Calculated properties

Calculations on MgIn2F4 in I4/mmm with HSE06 yield a theoretical band gap of 3.38 eV. With HSE06, we obtain for LiBa2AgSe2F2 in P-4m2 a theoretical band gap of 3.00 eV. With HSE06, we obtain for MnPO4 in Pnma a theoretical band gap of 2.55 eV. Calculations on Nb₃AuN in Cmcm with r²SCAN yield a theoretical band gap of 0.00 eV. Calculations on gallium metaphosphate (GaP₃O₉) in P2₁/c with HSE06 yield a theoretical band gap of 7.41 eV. Calculations on Sc₈CO₄N₃ in R3̄m with r²SCAN yield a theoretical band gap of 0.00 eV. Calculations on C₁₅H₁₈Cl₂S₂ in C2/c with HSE06 yield a theoretical band gap of 4.41 eV. With HSE06, we obtain for KCr(CO₃)₂ in R3̄ a theoretical band gap of 4.73 eV. Calculations on barium diselenite (BaSe₂O₅) in P2₁/c with HSE06 yield a theoretical band gap of 4.92 eV. With RS-DDH, we obtain for delafossite CuGaO2 in R-3m a theoretical band gap of 2.60 eV. As measured, CuGaO2 (R-3m) has a band gap of 2.55 eV (powder, optical absorption). Calculations on CuMoSbO₆ in P4₂nm with r2SCAN+U yield a theoretical band gap of 0.57 eV. Calculations on La₄CuTi₂O₁₁ in P4/mmm with HSE06 yield a theoretical band gap of 2.34 eV. Calculations on GaSeF in P63mc with HSE12 yield a theoretical band gap of 1.77 eV.